DFT results

V2Cr2Al5 [Immm] | PBEsol+DMFT | electronic heat capacity coefficient 52.461 mJ/(mol K²)
V2Fe [P-3m1, #164], at 2.5 GPa | PBEsol+DMFT | electronic heat capacity coefficient 4.575 mJ/(mol K²)
HfVCoSi2 [I-4m2] | PBEsol+DMFT | electronic heat capacity coefficient 36.850 mJ/(mol K²)
Hf3Ru [Immm, #71] | PBEsol+DMFT | electronic heat capacity coefficient 8.984 mJ/(mol K²)
CoRhAl6 [R3m] | PBEsol+DMFT | electronic heat capacity coefficient 23.784 mJ/(mol K²)
LaRuSn [P4/nmm] | PBEsol+DMFT | electronic heat capacity coefficient 6.933 mJ/(mol K²)
In2CoNiSn2 [R3m, #160] | PBEsol+DMFT | electronic heat capacity coefficient 10.086 mJ/(mol K²)
Ru7Al2 [P-3m1, #164] | PBEsol+DMFT | electronic heat capacity coefficient 46.557 mJ/(mol K²)
AlB2-type molybdenum diboride (MoB2) | PBEsol+DMFT | electronic heat capacity coefficient 4.092 mJ/(mol K²) [lab value: MoB2 (phase not stated): Sommerfeld coefficient = 3.39 mJ/(mol K²)]
Co2GaGe [Fm-3m, #225], +1.5% biaxial strain in the (001) plane | PBEsol+DMFT | electronic heat capacity coefficient 20.244 mJ/(mol K²)
Mn3CuAl4 [Pmmm, #47], -2.4% biaxial strain in the (001) plane | PBEsol+DMFT | electronic heat capacity coefficient 96.32 mJ/(mol K²)
VFeP [P63/mmc] | PBEsol+DMFT | electronic heat capacity coefficient 10.944 mJ/(mol K²)
orthorhombic yttrium nickelate(001) slab (YNiO3), 10.3 Å film | PBEsol+DMFT | electronic heat capacity coefficient 30.815 mJ/(mol K²)
Ru3Pd3Al5Sn [Cmm2, #35], +1% biaxial strain in the (001) plane | PBEsol+DMFT | electronic heat capacity coefficient 6.16 mJ/(mol K²)
Nb2CuAl [I4/mmm, #139] | PBEsol+DMFT | electronic heat capacity coefficient 5.496 mJ/(mol K²)
Mg3Ti2Ru [P4/mmm, #123] | PBEsol+DMFT | electronic heat capacity coefficient 18.054 mJ/(mol K²)
VTaC [R3m, #160] | PBEsol+DMFT | electronic heat capacity coefficient 5.907 mJ/(mol K²)
LaNiAs2(100) slab [P4/nmm, #129], 7.9 Å film | PBEsol+DMFT | electronic heat capacity coefficient 10.240 mJ/(mol K²)
TiBi [Pm-3m] | PBEsol+DMFT | electronic heat capacity coefficient 10.262 mJ/(mol K²)
Ca2Rh3Al [R-3m] | PBEsol+DMFT | electronic heat capacity coefficient 6.660 mJ/(mol K²)
Hf7TiTa4Fe4 [C2/m] | PBEsol+DMFT | electronic heat capacity coefficient 73.09 mJ/(mol K²)
dimolybdenum carbide (Mo2C) [P-3m1, #164] | PBEsol+DMFT | electronic heat capacity coefficient 3.672 mJ/(mol K²) [lab value: Mo2C (Pbcn): Sommerfeld coefficient = 5.61 mJ/(mol K²) (at a low temperature, from the heat capacity, on a polycrystal)]
V3Mo3Sb2 [R32, #155] | PBEsol+DMFT | electronic heat capacity coefficient 15.840 mJ/(mol K²)
PdAgCuO4 [Imma, #74] | PBEsol+DMFT | electronic heat capacity coefficient 18.543 mJ/(mol K²)